C<sub>9</sub>H<sub>6</sub>O<sub>8</sub>Pb<sub>2</sub> [P-1] by r2SCAN+rVV10 => bandgap pressure coefficient α<sub>P</sub> -156 meV/GPa, theoretical bandgap volume deformation potential α<sub>V</sub> 4.06 eV, theoretical rate of change of the minimum vertical gap with the natural logarithm of volume 4.06 eV, bulk modulus −V(∂P/∂V) 26.0 GPa
YScPdGa [Amm2] by r²SCAN => K<sub>0</sub> 82 GPa
Mn1 O4 W1 [I-4m2] by r2SCAN+U => NN W–O separation 1.89 Å, NN Mn–O separation 2.09 Å
In1 P1 by rMS-RPBEl => cell volume per atom 26.3 Å³ per atom; vs expt.: volume 25.41 Å³/atom (diffraction)
I1 Li1 O4 [P2<sub>1</sub>/c] by r²SCAN => theoretical spin-orbit-corrected direct band-gap energy 3.00 eV
Cs1 Li1 O2 Zn1 [I-4m2] by PET-OMAD-S (machine-learned potential) => lowest zone-centre optic mode frequency (negative when imaginary) 11.92 1/cm
La1 Ni2 P2 [I4/mmm] by PBEsol => lowest zone-centre optic mode frequency (negative when imaginary) 97.99 1/cm
MnCrSnO6 [P42nm] by r2SCAN+U shifted to the HSE06 gap => theoretical absorption edge offset above E<sub>g</sub> 0.10 eV, direct optical absorption onset E<sub>onset</sub> at 10 μm⁻¹ 2.36 eV, linear absorption coefficient (direct transitions, 589 nm) 0.00 per μm, photovoltaic efficiency limit of a 0.5 μm film from direct optical transitions 15.3 %
MnAl(001) (P4/mmm) grown on Na<sub>2</sub>O(111) (Fm-3m) by r2SCAN+rVV10 (remark: this method failed a lab check: work of separation) => work of separation 0.432 J/m^2
La1 P2 Rh1 Ru1 [I-4m2] by r²SCAN => lanthanum electric field gradient (V<sub>zz</sub>) -3.03 ×10²¹ V/m², asymmetry parameter of the electric field gradient at La 0.00, magnitude of e²qQ/h at the La site 15.1 MHz, highest La NQR frequency 3.24 MHz, ruthenium electric field gradient (V<sub>zz</sub>) 0.00 ×10²¹ V/m², rhodium electric field gradient (V<sub>zz</sub>) 2.16 ×10²¹ V/m²
Au2 Hf1 In1 [P4/mmm] by r²SCAN => magnitude of e²qQ/h at the In site 66.2 MHz, highest In NQR frequency 11.0 MHz
Ag1 Fe1 Pd1 Pt1 [P4mm] by r²SCAN => total magnetic moment per atom 0.99 μB/atom
C<sub>4</sub>H<sub>8</sub>N<sub>3</sub>O<sub>4</sub>P [P1], external pressure of 3 GPa by LDA (remark: doubtful) => m<sub>e</sub>* 2.24 m₀
K1 La1 S2 [R-3m], substitutional nitrogen on the sulfur site by HSE06 => double donor level (2+/+) above E<sub>v</sub> 1.00 eV, double donor level (2+/+) below E<sub>c</sub> 2.49 eV, transition level (+/-) above E<sub>v</sub> 1.37 eV, transition level (+/-) below E<sub>c</sub> 2.12 eV
Ag3 Cr2 O8 [Cmce] by r²SCAN (remark: has imaginary modes) => maximum imaginary frequency in the phonon spectrum (given as negative) -46 1/cm
Ba2 Bi1 Pd2 [C2/c] by r2SCAN+rVV10 => spectral reflectance R(λ) at 450 nm 40 %, spectral reflectance R(λ) at 550 nm 41 %, spectral reflectance R(λ) at 633 nm 43 %, spectral reflectance R(λ) at 650 nm 44 %
Am1 Cu2 F8 Na1 [I422] by r2SCAN+U => sodium electric field gradient (V<sub>zz</sub>) 0.173 ×10²¹ V/m², asymmetry parameter of the electric field gradient at Na 0.00, magnitude of e²qQ/h at the Na site 0.436 MHz, highest Na NQR frequency 0.218 MHz, copper electric field gradient (V<sub>zz</sub>) -16.1 ×10²¹ V/m², asymmetry parameter of the electric field gradient at Cu 0.06
Pnnm Pd2B(010) on R-3 La4Ti3O12(01-12) by r2SCAN+rVV10 => d<sub>min</sub> (film–substrate) 2.12 Å, interfacial dipole energy 1.92 eV
amorphous hafnium silicon aluminum oxide (Hf<sub>0.41</sub>Si<sub>0.32</sub>Al<sub>0.27</sub>O<sub>1.865</sub>) by r2SCAN+rVV10 (remark: a learned potential made the glass) => density d 5.42 g/cm³
AlB2-type ScB<sub>2</sub> by revTPSS => aggregate shear modulus 207 GPa, tensile modulus (isotropic) 461 GPa, polycrystalline Poisson's ratio ν 0.114, second-order elastic constant C<sub>11</sub> 514 GPa, second-order elastic constant C<sub>12</sub> 48.0 GPa, second-order elastic constant C<sub>13</sub> 72.7 GPa; vs expt.: Young's modulus 480 GPa (experiment quoted from Levchenko et al.)
Rb2MoO4 [C2/m] by r²SCAN => elastic constant C<sub>44</sub> 6.6 GPa, elastic constant C<sub>55</sub> 5.4 GPa, elastic constant C<sub>66</sub> 9.5 GPa, elastic constant C<sub>15</sub> 1.0 GPa, elastic constant C<sub>25</sub> 1.9 GPa, elastic constant C<sub>35</sub> 2.5 GPa
Ac1 Cs1 S2 [R-3m] by r2SCAN+rVV10 => convex hull distance ΔE<sub>hull</sub> 0.0 meV/atom, cohesive energy of the solid 4.88 eV/atom, ρ<sub>calc</sub> 5.09 g/cm³, DFT+SOC formation energy -2.189 eV/atom
trirutile-type Bi<sub>2</sub>MgO<sub>6</sub>, temperature: 300 by Boltzmann equation in the hybrid HSE06 => direction-averaged lattice thermal conductivity κ<sub>lat</sub> at 300 K from the HSE06 phonon BTE 13.98 W m-1 K-1, HSE06 Boltzmann-transport lattice thermal conductivity κ<sub>l</sub> along the poorest-conducting direction at 300 K 13.43 W m-1 K-1, lattice thermal conductivity anisotropy ratio κ<sub>max</sub>/κ<sub>min</sub> at 300 K (BTE, HSE06) 1.12, average phonon linewidth-to-frequency ratio at 300 K from the Boltzmann transport equation with HSE06 1.31 %, coherence fraction κ<sub>C</sub>/κ<sub>L</sub> at 300 K (HSE06, BTE) 2.01 %
Al1 Mg1 Sr2 [P4/mmm] by r²SCAN => ΔH<sub>f</sub> -0.09 eV/atom